Simulation summary

4H-NbSe2 (P-6m2)
functional: r2SCAN+rVV10
ħω_p: 2.90 eV
rms band velocity at the Fermi level: 3.50 ×10⁵ m/s
ρλ: 23.8 ×10⁻¹⁶ Ω m²
lowest plasma frequency ωp: 0.95 eV
maximum plasma energy ħω_p: 3.49 eV
product of bulk resistivity and mean free path (ρ0λ) along the optimal axis: 16.5 ×10⁻¹⁶ Ω m²
lab value: NbSe2 (P63/mmc): plasma energy 1.21 eV (along c, from the integrated optical conductivity, on a single crystal)

BaNi3Cu2 (P6/mmm)
functional: r2SCAN meta-GGA
magnetic moment: 0.11 Bohr magnetons per atom

Co4NiAl5 (P4/mmm)
functional: r2SCAN + SOC
orbital moment μL of Ni for spins parallel to the a axis: 0.007 μ_B
Ni orbital magnetic moment (spin quantization axis along c): 0.001 μ_B

P4/mmm PdHg(110) on Pnma Sb2Se3(100)
functional: r2SCAN+rVV10
minimum atom–atom distance between film and substrate: 2.46 Å
interface dipole potential: 0.05 eV

In4Al2PAs5 (P3m1, #156)
functional: DFT-LDA
remark: doubtful: the gap is so narrow that the bands may be inverted
hole effective mass (harmonic mean over directions): 0.065 m0

CuZn10GaS12 (P3, #143)
functional: r2SCANh
theoretical density: 4.17 g/cm³

In2Ga2STe3 (P3m1, #156), +3% biaxial strain in the (0001) plane
functional: rVV10
lowest ω_opt(Γ) (< 0 if imaginary): 17.43 1/cm

CaPd2GaSi (P4/nmm, #129)
functional: r2SCAN meta-GGA
bulk modulus B: 106 GPa

CuAs (P63/mmc), (10-10) surface
functional: r2SCAN meta-GGA
work function Φ: 4.78 eV

Nb6Mg3Ag (Amm2, #38), on the lattice of Nb6AgHg3
functional: r2SCAN meta-GGA
bulk modulus B: 99 GPa

CrIrTe (Cmcm, #63)
functional: r2SCAN+rVV10
heat of formation: -0.17 eV per atom

K2Zn(H2P2O7)2·2H2O (P-1, #2), potassium vacancy, in the growth that favours it most
functional: r2SCAN with HSE06 band edges
remark: further charges may be stable
ΔEf(q = 0) with the Fermi energy at the VBM: 1.60 eV
ΔEf(q = -1) with the Fermi energy at the VBM: 3.67 eV

YSn3As4 (Pm-3m, #221)
functional: DFT-LDA
remark: doubtful
near-Fermi-level density of states (DOS, window half-width ≈ 0.4 eV): 0.315 states/eV per atom

MnAs3O9 (C2221, #20)
functional: r2SCAN+U shifted to the HSE06 gap
refractive index n (λ → ∞): 1.93
high-frequency dielectric constant: 3.73
real refractive index (589 nm): 2.05
optical birefringence (λ → ∞): 0.145
Δn(589 nm): 0.259
energy at which direct absorption first reaches 1 per micrometre: 2.30 eV

Na2CdGe2S6 (Cc)
functional: r2SCAN meta-GGA
remark: signs depend on the cell's orientation
r62^ion: 0.59 pm/V
r51^ion: -0.25 pm/V
r21^ion: 0.16 pm/V
r53^ion: -0.18 pm/V
r33^ion: 0.23 pm/V
r11^ion: 0.31 pm/V

Co2Pd2Fe (I4mm, #107)
functional: r2SCAN meta-GGA
remark: doubtful: it relaxed to a cell whose proportions differ from the given one's by over 8%
single-crystal elastic constant C13: 185.3 GPa
single-crystal elastic constant C33: 211.8 GPa
single-crystal elastic constant C44: 110.1 GPa
maximum spin magnetic moment on a single atom: 3.218 μ_B
νH: 0.369
longitudinal acoustic velocity (polycrystalline average): 5.068 km/s

BaPuTi2O6 (P4/mmm, #123)
functional: r2SCAN+U
imaginary part of the interband dielectric function at 0.5 eV: 6.2
imaginary part of the interband dielectric function at 0.75 eV: 4.5
imaginary part of the interband dielectric function at 1 eV: 1.1
imaginary part of the interband dielectric function at 1.25 eV: 0.28
imaginary part of the interband dielectric function at 1.5 eV: 0.68
imaginary part of the interband dielectric function at 2 eV: 0.43

Ag5V12O32 (Cm, #8)
functional: r2SCAN+U
magnetic moment: 0.02 Bohr magnetons per atom

BaAc2ZnTe5 (I4/mcm), temperature: 900, bands: hse06, carriers: electrons, doping: 19
functional: perturbation theory (r2SCAN)
AMSET input high-frequency relative permittivity: 8.0

K2Se2 (P-62m, #189), p-type transport
functional: HSE06 + SOC
maximum power factor per unit relaxation time (PF/τ) at room temperature: 5.8 ×10¹⁰ W/(m K² s)
maximum power factor per unit relaxation time (PF/τ) at 600 K: 18 ×10¹⁰ W/(m K² s)
maximum power factor per unit relaxation time (PF/τ) at 900 K: 31 ×10¹⁰ W/(m K² s)

InGa2N3 (Cmc21)
functional: r2SCAN meta-GGA
remark: no self-trapped carrier was found
energy gain upon hole self-trapping: 0.00 eV

La2Pt6Ge (C2/m, #12)
functional: r2SCAN meta-GGA
average QTAIM charge of La: 1.66 e
average QTAIM charge of Pt: -0.64 e
average QTAIM charge of Ge: 0.54 e

RuAgF6 (P-31c, #163)
functional: DFT-LDA
magnetic moment: 0.38 Bohr magnetons per atom

C4H7N3O3 (P21/c)
functional: r2SCAN+rVV10
computed smallest direct gap: 4.08 eV